DFT results

formula  space group  case  observed  theory  result
CdEuGeSe4  Ama2  -  a = 10.752, b = 10.627, c = 6.674 Å (293 K, X-ray diffraction, on the paper's own axes)  LDA  unit cell dimension a 10.423 Å; b-axis length 10.233 Å; length of lattice vector c 6.562 Å
Ga2MgO6Zn2  Cm  -  -  PBEsol  unit cell dimension a 5.559 Å; b-axis length 3.210 Å; length of lattice vector c 13.83 Å; mass per unit volume 5.304 g/cm^3; mean NN distance 1.952 Å; avg. distance from Ga to its 5 NNs 1.993 Å
RuFeIr6  P4/mmm  Os substituting for Fe, 1 in 4  -  r²SCAN  unit cell dimension a 3.824 Å; length of lattice vector c 7.642 Å; average of the 12 shortest interatomic distances from the doping site 2.698 Å; change in average atomic volume 0.240 %
MoPd8  I4/mmm  (001) in-plane biaxial strain of +0.75%  -  r²SCAN  unit cell dimension a 8.325 Å; length of lattice vector c 3.879 Å; mass per unit volume 11.70 g/cm^3; mean NN distance 2.714 Å; minimum first-shell distance around Mo 2.718 Å; maximum first-shell bond length around molybdenum 2.734 Å
CoCr3Sn2  P4mm  -  -  PBEsol  unit cell dimension a 3.121 Å; length of lattice vector c 8.787 Å; mass per unit volume 8.775 g/cm^3; mean NN distance 2.577 Å; avg. distance from Co to its 4 NNs 2.562 Å
AgGa2NaTe4  I-4  (001) in-plane biaxial strain of -2.25%  -  HSE06  unit cell dimension a 6.508 Å; length of lattice vector c 12.16 Å; mass per unit volume 5.033 g/cm^3; mean NN distance 2.696 Å; minimum first-shell distance around Te 2.627 Å; maximum first-shell bond length around tellurium 2.963 Å
AgAu2In2Pt  R3m  pressurized to 3 GPa  -  r²SCAN  unit cell dimension a 4.115 Å; length of lattice vector c 25.33 Å; mass per unit volume 12.42 g/cm^3; mean NN distance 2.727 Å; minimum first-shell distance around Au 2.703 Å; maximum first-shell bond length around gold 2.909 Å
CdHg4Mg2Te7  R3m  -  -  r²SCAN  unit cell dimension a 4.634 Å; length of lattice vector c 78.99 Å; mass per unit volume 6.297 g/cm^3; mean NN distance 2.825 Å